Crystal & Space group & Case & Method & Remark & Result & measured \\
\hline
orthorhombic MgGa2SnN4 & Pmm2, no. 25 & - & r2SCANh & - & lowest photon energy hν with α ≥ 10 μm⁻¹ 3.280 eV; refractive index n (λ = 193 nm) 2.614; extinction coefficient k at 193 nm 0.989 & - \\
orthorhombic RhPd3Si2 & Pmc2_1, no. 26 & - & r²SCAN & - & Rh 4d PDOS per atom integrated over occupied states 8.5; EF-referenced center of mass of the occupied Rh 4d partial DOS -2.53 eV; Pd 4d PDOS per atom integrated over occupied states 9.3; EF-referenced center of mass of the occupied Pd 4d partial DOS -3.85 eV; Si 3p PDOS per atom integrated over occupied states 2.7; EF-referenced center of mass of the occupied Si 3p partial DOS -4.58 eV & - \\
tetragonal Y2NiN2 & I4/mmm, no. 139 & - & r²SCAN & - & Y 4d PDOS at EF (states/eV/Y atom) 0.059; Ni 3d PDOS at EF (states/eV/Ni atom) 0.27; N 2p PDOS at EF (states/eV/N atom) 0.11 & - \\
AgSbS & Pnma & - & r2SCAN+rVV10 & - & K0 50 GPa & - \\
monoclinic PaTe2Br2 & C2/m, no. 12 & - & r2SCAN+rVV10 & - & avg. Bader vol. (Pa) 20.7 Å³; avg. Bader vol. (Te) 37.4 Å³; avg. Bader vol. (Br) 33.5 Å³ & - \\
tetragonal KTlVCl4 & I4mm, no. 107 & - & r2SCAN+U+rVV10 & - & V/N 26.8 A^3/atom & - \\
monoclinic Ag2CuPuO6 & C2/m, no. 12 & - & r²SCAN & - & N(EF) with SOC 0.24 per eV per atom & - \\
rhombohedral BaCa2Cu2Ga2 & R-3m, no. 166 & - & PET-OMat-S (machine-learned potential) & - & lowest zone-center optical phonon frequency (negative if imaginary) 49.16 cm^-1 & - \\
layered hexagonal MgMoN2 & - & - & r²SCAN & - & V/N 9.6 A^3/atom & volume = 9.68 Å³/atom (298 K, diffraction) \\
CsLi2Ca2Br7 & I4/mmm & - & HSE & - & calculated smallest direct gap 5.95 eV; calculated band gap with SOC 5.75 eV & - \\
monoclinic LiLa2RuO6 & P2_1/c, no. 14 & gap: own, wavelength: 365, period: 100, width: 30, height: 150 & Meep, on r2SCAN & - & extinction ratio of the wire grid at 365 nm 8.8 dB; TM transmittance of the wire-grid polarizer at 365 nm 75 % & - \\
rhombohedral CaAg4Sb2 & R-3m, no. 166 & - & HSE & - & calculated band gap with SOC 0.00 eV & - \\
tetragonal Al4C2SeS & I-4, no. 82 & - & r²SCAN & - & ⟨ħω_LO⟩ 69 meV & - \\
rhombohedral Y3MnAu5 & R-3, no. 148 & - & r²SCAN & - & Mn spin moment magnitude (with SOC) 4.21 Bohr magnetons & - \\
TaNb2O6 & P42/mnm & - & r2SCAN, intrinsic part, bands filled at 300 K & - & collinear spin Hall conductivity from r2SCAN with spins parallel to the spin current 22 ħ/e S/cm; spin Hall conductivity σSH from the r2SCAN meta-GGA -22 ħ/e S/cm & - \\
As2Te2Se & R-3m & interstitial S & r2SCAN+rVV10, against HSE06's band edges & relaxed again to a volume 8% larger than its try's & acceptor ionization energy 0.59 eV; deepest defect level measured from the nearest band edge 0.23 eV & - \\
hexagonal InNi5 & P-62m, no. 189 & - & GGA-PBEsol & - & V/N 11.8 A^3/atom & - \\
MgPtZn & Imma & - & r²SCAN & - & abs(CQ) for Zn 26.3 MHz; highest zero-field quadrupole resonance frequency of the Zn nuclei 7.04 MHz & - \\
trigonal In3Al3P2Sb4 & P3m1, no. 156 & - & GAM & - & V/N 30.5 A^3/atom & - \\
monoclinic AuPS2 & Pm, no. 6 & - & r2SCAN+rVV10 & - & single-crystal elastic constant C46 -1.8 GPa & - \\
tetragonal Pt3AuGa4 & P4/mmm, no. 123 & - & BEEF-vdW & - & V/N 16.2 A^3/atom & - \\
Ba5In3HfTa3O18 & P1 & - & r²SCAN & - & E_form -3.00 eV atom⁻¹ & - \\
I-42d CuInTe2(001) on F-43m AgI(100), fit 2 & - & - & r2SCAN+rVV10 & - & shortest interatomic distance across the interface 2.72 Å & - \\
Al5As3S3 & Pmm2 & Pr on Al's site, site 2g at 0 0.35 0.03 & r2SCAN with HSE06 band edges & 4f levels left out & E(+/0) - E_VBM 0.07 eV; E_CBM - E(+/0) 2.23 eV & - \\